According to r2SCAN+SOC, monoclinic Hf2S6Te (C2/m, monoclinic) (remark: The undoped crystal's own electrons and holes change the coefficient by 10 μV/K or more up to 10¹⁸ per cm³ at 900 K, and the second set's often at heavier doping and lower temperature too. Those values hang on the gap, and on giving electrons and holes the same relaxation time. r2SCAN usually makes a gap too narrow. HSE06 gives these bands a gap of 1.75 eV) has an intrinsic conductivity per unit relaxation time (σ/τ) along the best-conducting principal axis at T = 900 K of 0.0054 ×10¹⁸ per Ω m s, an undoped electrical conductivity normalised by relaxation time τ (second principal axis, 900 K) of 0.0027 ×10¹⁸ per Ω m s and a σ3/τ (undoped, 900 K) of 0.00063 ×10¹⁸ per Ω m s.

At the r2SCAN level, Cr2PdC (R3m) shows a N_3d(EF) of Cr in states/(eV·Cr atom) of 0.76, a N_4d(EF) of Pd in states/(eV·Pd atom) of 0.25 and a N_2p(EF) of C in states/(eV·C atom) of 0.16.

At the r2SCAN level, monoclinic As4ScYZr2 (P2/m, monoclinic) shows a D(EF) of 0.44 per eV per atom.

According to r2SCAN, tetragonal Fe5SSi2 (P4/mmm, tetragonal) has a formation energy of 0.0 eV/atom.

According to r2SCAN, tetragonal AgCu2In3Mg8 (P4/mmm, tetragonal) has a formation energy of -0.1 eV/atom.

At the r2SCAN+U level, rhombohedral AlFeO3 (R3c, rhombohedral) shows a mean atomic volume of 9 Å3/atom. Experimentally, AlFeO3 (Pna21) has a volume of 9.82 Å³/atom (30 K, diffraction).

At the r2SCAN level, orthorhombic Co3Rh3Ta2 (Pmmm, orthorhombic) shows a ρλ product along the least favorable axis of 20.9 ×10⁻¹⁶ Ω m² and a degree of transport spin polarisation of -29 %.

According to r2SCAN, cubic MnTi3(311) (Fm-3m, cubic) has a surface energy per unit area of 2.0 J/m2.